Simulation summary

r²SCAN run on Na6PoO5 (space group I4mm) finished: formation energy = -1.4 eV/atom
r2SCAN+rVV10 with HSE06 band edges run on ScAlN2(010) [Pmc21] [wurtzite (10-10)]/potassium peroxide (110) [Cmce] finished: valence band offset E_v(ScAlN2) − E_v(KO) = 1.57 eV, conduction band offset E_c(ScAlN2) − E_c(KO) = 1.54 eV
HSE06 with spin–orbit coupling run on barite-type BeBaF4, conduction-band electrons finished: peak τ-scaled power factor σS²/τ at 300 K = 3.0 ×10¹⁰ W/(m K² s), peak τ-scaled power factor σS²/τ at 600 K = 8.3 ×10¹⁰ W/(m K² s), peak τ-scaled power factor σS²/τ at 900 K = 15 ×10¹⁰ W/(m K² s)
a learned potential, on a structure that the potential relaxed and DFT didn't run on ErLi5O4 (space group P2/m) finished: volume after relaxation with a machine-learning interatomic potential instead of DFT = 9.55 Å3/atom, MLIP formation energy (MLIP-relaxed structure, no DFT relaxation) = -2.524 eV/atom, ML-potential decomposition energy (negative if stable, structure relaxed by the potential and not by DFT) = 36 meV per atom
PBEsol run on SnIn2ZnO6 (space group R3), +2.4% [0001] uniaxial strain finished: ΔE vs. the undeformed cell = 3.403 meV per atom, longitudinal stress in uniaxial tension (+) or compression (−) = 3.800 GPa
DD-RSH-CAM run on ThNF (space group R-3m) finished: theoretical band gap = 4.2 eV [measured: band gap 3.0 eV (approximate experimental value)]
r2SCAN+rVV10 with HSE06 band edges run on P21/c Bi2O3(010) on P3121 BaZnO2(10-10) finished: valence band offset E_v(Bi2O3) − E_v(BaZnO2) = 0.372 eV, conduction band offset E_c(Bi2O3) − E_c(BaZnO2) = -0.548 eV
r²SCAN run on Ti5Ge3 (space group P63/mcm) finished: real part of the relative permittivity at 633 nm = 1.3, ε″(633 nm) = 23
r²SCAN run on Cd3Mg2S5 (space group Imm2), neutral vacant S site (next to 3 Cd and 1 Mg), supercell size: 30 atoms finished: mean radial shift ⟨Δr⟩ of the defect's first neighbours (negative if inward) = -0.301 angstrom, maximum atomic displacement in the host lattice = 0.563 angstrom
r2SCAN and r2SCAN+rVV10 run on InZn2AgTe4 (space group I-42m) finished: largest linear electro-optic coefficient = 6.13 pm/V, maximum n³r = 157 pm/V, largest n³r divided by the dielectric constant along the field = 14.0 pm/V
r²SCAN run on AuNi2Ca6 (space group Immm) finished: real part of the relative permittivity at 633 nm = -7.0, ε″(633 nm) = 10
r²SCAN run on GaNi2Mg2 (space group C2/c) finished: average Bader charge of Mg = 1.56 e, average Bader charge of Ni = -1.32 e, average Bader charge of Ga = -0.49 e